First-principles data

| crystal | space group | case | method | remark | atomic volume [Å³/atom] | experiment |
|---|---|---|---|---|---|---|
| ZnCu2LaSr2Si3 | Cmcm | - | DFT (LDA) | - | 21 | - |
| RbCsO8BrCl | R3m | - | DFT (r2SCAN) | - | 19 | - |
| TiAs | P6_3/mmc | - | DFT (r2SCAN) | - | 17 | - |
| YZr2Rh3 | P4/mmm | - | DFT (r2SCAN) | - | 19 | - |
| Sn2Pb4S2Te3Se | C2 | - | AM05 | - | 29 | - |
| CoAgKBr4 | I-4 | - | r2SCAN+U+rVV10 | - | 32 | - |
| PbCdC4N4S4 | C2 | - | DFT (r2SCAN) | doubtful: it relaxed to a cell whose proportions differ from the given one's by over 8% | 20 | - |
| In2Ga3P2As3 | Imm2 | - | optB88-vdW | - | 25 | - |
| CaRbH2F | P4/mmm | - | r2SCAN-L | - | 18 | - |
| SnAuLa | P6_3mc | -1% biaxial strain in the (0001) plane | OFR2 | - | 25 | - |
| Cu23O12 | P-3m1 | - | r2SCAN+U+rVV10 | - | 13 | - |
| (NH4)2V(NH3)Cl5 | Pnma | - | r2SCAN+U+rVV10 | - | 12 | - |
| FeP3N6 | Ibam | - | r2SCAN+rVV10 | - | 11 | - |
| Ta2ZrC3 | C2/m | - | DFT (r2SCAN) | - | 12 | - |
| In2Pd3Mn | P4/mmm | - | DFT (r2SCAN) | - | 17 | - |
| LaCa3Sb3 | P2_13 | - | r2SCAN+rVV10 | - | 31 | - |
| Al4GaInPd4 | C2/m | - | PET-OMat-S (machine-learned potential) | - | 17 | - |
| ScCdTlTe3 | P2_1/m | - | r2SCAN+rVV10 | - | 32 | - |
| Cu4ZnFeGe2S8 | Amm2 | - | DFT (r2SCAN) | - | 18 | - |
| SnRb4SiSe6 | P1 | - | r2SCAN+rVV10 | - | 34 | - |
| C10CdMn2O10 | P-1 | - | rVV10 | - | 15 | - |
| KSn(CO3)(PO4) | P21 | - | DFT (r2SCAN) | - | 14 | - |
| GaLaGe | P6/mmm | - | MS2 | - | 23 | - |
| CdS | R3m | +2.25% biaxial strain in the (0001) plane | MACE-MPA-0 (machine-learned potential) | - | 27 | unstrained CdS (F-43m): volume = 24.81 Å³/atom (diffraction) |
| HgGaAlTeS2Se | P1 | - | DFT-PBEsol | - | 25 | - |
| AgPO3 | P2_1/c | - | DFT (r2SCAN) | - | 13 | volume = 13.24 Å³/atom (293 K, diffraction) |
| VTiSr2O6 | C2/m | - | r2SCAN+U | - | 12 | - |
| Cu6La2CaBa3O13 | Cm | - | DFT (r2SCAN) | - | 14 | - |
| Sr2Pt3Al5 | Ibam | - | DFT (r2SCAN) | - | 20 | - |
| Hf3FeAl3Ge2 | P-62m | - | DFT (r2SCAN) | - | 17 | - |
| scheelite-type BaWO4 | I41/a | on the r2SCAN structure | AFQMC | in a supercell of 12 atoms, carried to the infinite crystal by the RPA | 17 | - |
| Rb2InBiCl6 | R3 | - | PET-MAD-S 1.6 (machine-learned potential) | - | 35 | - |